| Formula | Symmetry | Case | Functional | Remark | Result | observed |
|---|---|---|---|---|---|---|
| LaRu2CP | Cmcm | - | r2SCAN | - | shear elastic modulus 78.8 GPa; Young's modulus (Y) 207 GPa; Poisson ratio 0.31; density ρ 8.16 g cm⁻³; bulk modulus of elasticity 180 GPa; universal anisotropy index A^U 0.36 | - |
| In5GaAs6 | P3m1 | - | PBEsol | without LO-TO splitting | top zone-centre optical mode 243 cm⁻¹ | - |
| NaLa3Ga4 | Pmmn | - | r2SCAN+rVV10 | - | bulk modulus B 36 GPa | - |
| CaO3 | Aea2 | under biaxial strain of +1.5% in the (001) plane, other dimensions fixed | r2SCAN | - | strain energy per atom 3.158 meV/atom; average in-plane stress (σ_xx + σ_yy)/2 (tensile > 0) 2.706 GPa | - |
| ordered Mg0.75Hg0.25S | P-43m | p-type transport | r2SCAN+SOC | - | absolute Seebeck coefficient S(T = 600 K) at doping level N = 1e+18 cm⁻³ 789 μV K⁻¹; absolute Seebeck coefficient S(T = 600 K) at doping level N = 1e+19 cm⁻³ 591 μV K⁻¹; absolute Seebeck coefficient S(T = 600 K) at doping level N = 1e+20 cm⁻³ 394 μV K⁻¹; absolute Seebeck coefficient S(T = 600 K) at doping level N = 1e+21 cm⁻³ 204 μV K⁻¹ | - |
| MgAl2SiN4 | I-42m | at 300 K | r2SCAN | - | lattice thermal conductivity κ_L in the a direction 130 W/m·K; lattice thermal conductivity κ_l in the b direction 130 W/m·K; κ_L along c 120 W/m·K | - |
| amorphous germanium-arsenic-tellurium (22 at.% Ge, 38 at.% As and 40 at.% Te) | - | - | r2SCAN+rVV10 | a learned potential made the glass | density ρ 5.195 g cm⁻³; Young's modulus (Y) 22.592 GPa; average number of nearest neighbors per atom 2.840; average bond length 2.588 angstrom; formation energy E_f 0.083 eV atom⁻¹ | - |
| Sc4CO3 | Pm-3m | - | r2SCAN | - | bulk modulus B 189 GPa | - |
| LaCu2Zn | R-3m | - | r2SCAN | - | DOS at the Fermi level 0.62 per eV per atom | - |
| Sc3Co2In | P4/mmm | - | r2SCAN | - | Re(ε) at 633 nm 9.0; imaginary dielectric function ε_2(633 nm) 17 | - |
| Na2LiCdBr5 | Cmc2_1 | - | r2SCAN+rVV10 shifted to the HSE06 gap | - | static index of refraction (electronic only) 1.82; high-frequency dielectric constant ε_∞ 3.32; real part of the complex refractive index at 589 nm 1.86; optical birefringence (λ → ∞) 0.017; birefringence Δn at 589 nm 0.018; Abbe no. 28 | - |
| Ag | Pm-3n | - | r2SCAN+rVV10 | - | calculated E_gap 0.00 eV | Ag (Fm-3m): band gap = 0 eV (a metal, no gap) |